Computed values

C6H16N2S4W (P-1); r²SCAN+rVV10; mean Bader basin volume (N) 12.2 Å³; mean Bader basin volume (H) 5.2 Å³; mean Bader basin volume (W) 15.3 Å³; mean Bader basin volume (C) 7.8 Å³; mean Bader basin volume (S) 34.4 Å³
K2HgSnO4 (C2); DFT-r2SCAN; distance to the next valence band 0.49 eV
SrCa4Ag5 (P4/mmm); DFT-r2SCAN; theoretical band gap 0.00 eV
BaF4Fe (Cmc2_1); DFT-PBE; static dielectric constant 13.6
Li2GeO3 (Cmc21); DFT-r2SCAN; energy above hull 5 meV/atom; cohesive energy 4.72 eV/atom; density 3.53 g/cm³ [experiment: density = 3.5 g/cm³ (single crystal, 293 K, ultrasonic velocity)]
CdLiO4P (I-4); MACE-MPA-0+D3(BJ) (machine-learned potential) (remark: without LO-TO splitting); highest zone-center phonon frequency 966 cm⁻¹
Nb8Co (I4/mmm); DFT-r2SCAN; elastic constant (C11) 259 GPa; elastic constant (C12) 147 GPa; elastic constant (C13) 130 GPa; elastic constant (C33) 261 GPa; elastic constant (C44) 38.8 GPa; elastic constant (C66) 42.2 GPa
CuAu-type copper gallium disulfide; DFT (LDA) (remark: without LO-TO splitting); highest zone-center phonon frequency 353 cm⁻¹ [experiment: CuGaS2 (chalcopyrite, I-42d): highest zone-centre phonon = 372 cm⁻¹ (Raman spectroscopy)]
Ga5Sr6 (Immm); DFT-r2SCAN; states at the Fermi level 0.41 per eV per atom
Li2Na2O4Ti (C2/m); DFT-PBEsol; formation energy -2.28 eV per atom
Se3TeTiZr (P3m1), neutral Te-on-Ti antisite, supercell of 54 atoms; r²SCAN+D3(BJ); mean outward shift of the defect site's first shell of neighbours 0.171 Å; largest shift of a host atom 0.236 Å
Pt5Ni4Ag (P4/mmm); PET-OMat-S (machine-learned potential); lowest optical phonon at the zone centre (negative if imaginary) 36.80 cm⁻¹